## orthorhombic RbI3 (rubidium triiodide) (Pnma)
r²SCAN+rVV10 and r²SCAN results
frequency ω of the strongest infrared-active mode: 155 cm^-1
integrated intensity of the strongest infrared absorption band: 52.3 km/mol
total IR intensity: 244 km/mol
maximum polar-mode LO frequency ωLO: 165 cm^-1

## Sc2Pt2SbAs (Pm)
r²SCAN results
average Bader volume per Sc atom: 11.0 Å^3
average Bader volume per Pt atom: 25.4 Å^3
average Bader volume per Sb atom: 25.7 Å^3
average Bader volume per As atom: 23.2 Å^3

## Lu2WO6 (C2/c)
r²SCAN results
mean atomic volume: 12.2 Å³ per atom
experiment: Lu2WO6 (P2/c): volume 11.96 Å³/atom (300 K, diffraction)

## Pd3Au4Cu (C2/m), (010) surface, 6.0 Å film
HISS results
computed VBM–CBM gap: 0.00 eV

## orthorhombic Er2Ni2Al (Immm)
SevenNet-l3i5 (machine-learned potential) results
remark: without LO-TO splitting
highest-frequency Γ mode without LO–TO splitting: 288 cm^-1

## monoclinic Cd4Zn2SeS3Te2 (C2), biaxially strained by -4.5% in the (001) plane
revPBE0 results
computed VBM–CBM gap: 2.23 eV

## Y2NpO6 (Immm)
r²SCAN+rVV10 results
remark: without scattering by spins
κph,a (300 K, r2SCAN BTE): 9.87 W m-1 K-1
κL along b at 300 K (r2SCAN, phonon BTE): 11.13 W m-1 K-1
κL,c(300 K) from DFT (r2SCAN) + phonon BTE: 10.09 W m-1 K-1
κL (avg., isotopically pure, 300 K, r2SCAN-BTE): 10.37 W m-1 K-1
lattice thermal conductivity along the most conductive direction at 300 K (BTE, r2SCAN): 11.13 W m-1 K-1

## triclinic La3IrAg (P-1)
r²SCAN results
4d orbital population per Ag atom (occupied states): 9.8
barycentre of the filled part of the Ag 4d band referenced to the Fermi energy: -4.92 eV

## AlB2-type YSi2 (10-11)/cubic YH2 (111) interface
r²SCAN+rVV10 results
interfacial work of separation: 1.40 J/m²
minimum interfacial distance: 2.11 Å
contact potential difference: 1.17 eV

## tetragonal La2IrPtZn (P4/nmm)
r²SCAN results
mean atomic volume: 23.9 Å³ per atom

## tetragonal WZnAl2 (I4/mmm)
r²SCAN results
computed VBM–CBM gap: 0.00 eV

## Fe3Si (Immm)
r²SCAN results
bandwidth of hyperbolic dispersion: 0.00 eV
interband ε2 averaged over 800–2500 nm: 30

## monoclinic AgPdTe4 (P2/m)
r²SCAN+rVV10 results
Vzz(Ag): -5.00 ×10²¹ V/m²
Ag-site field-gradient asymmetry parameter: 0.09
Vzz(Pd): -3.23 ×10²¹ V/m²
Pd-site field-gradient asymmetry parameter: 0.35
abs(CQ) for Pd: 51.6 MHz
Pd NQR frequency ν_NQR (highest line): 15.1 MHz

## triclinic C20H15N3O2 (P-1)
r²SCAN+rVV10 shifted to the HSE06 gap results
refractive index n (λ → ∞): 1.85
ε_inf: 3.44
n at 589 nm: 1.94
optical birefringence (λ → ∞): 0.364
589 nm birefringence: 0.417
Abbe coefficient: 13

## MgPb4SSe4 (I4/m), -0.5% biaxial strain in the (001) plane
SG4 results
mean atomic volume: 26.0 Å³ per atom

## orthorhombic CuAlTeSe (I212121), at 300 kelvin
r²SCAN results
median free path ℓ of the phonons that carry heat: 120 nm
median vg (heat carriers): 2.2 km s⁻¹
thermal-conductivity-weighted median phonon lifetime: 47 ps